1. monoclinic CrCl3: r2SCAN+U+rVV10 formation energy per atom -1.4 eV/atom; vs experimental value: formation enthalpy = -570.3 kJ/mol (monoclinic, 298 K)
2. molybdenum palladium phosphide (Mo4PdP5) (P63/mmc): DFT-r2SCAN mean atomic volume 15 Å3/atom
3. MoWS2Se2 (Pm), atomically thin sheet, layer count 1: PBE0@PBE theoretical energy band gap 2.9 eV; vs experimental value: MoWS2Se2 (alloy, P63/mmc): optical gap = 1.74 eV (nanostructure, UV-Vis absorbance)
4. Sc2(CN2)3 (C2/m): r2SCAN+D4 ρ 2.38 g/cm³, decomposition energy (negative if stable) 8 meV atom⁻¹